Computed values

r2SCAN+U predicts that FeNb₂O₆ (P2₁/c) has a volume per atom of 12 A^3/atom. When FeNb2O6 (Pbcn) is measured, the volume is 11.43 Å³/atom (diffraction).

HSE06 predicts that an oxygen interstitial in Zn₂As₂O₇ (C2/c) (remark: further charges may be stable) has a transition level ε(+2/+1) measured from the VBM of 1.13 eV, a transition level ε(+2/+1) measured down from the CBM of 3.07 eV, a transition level ε(+1/0) measured from the VBM of 2.00 eV, a transition level ε(+1/0) measured down from the CBM of 2.19 eV, a transition level ε(0/−2) measured from the VBM of 2.07 eV and a transition level ε(0/−2) measured down from the CBM of 2.13 eV.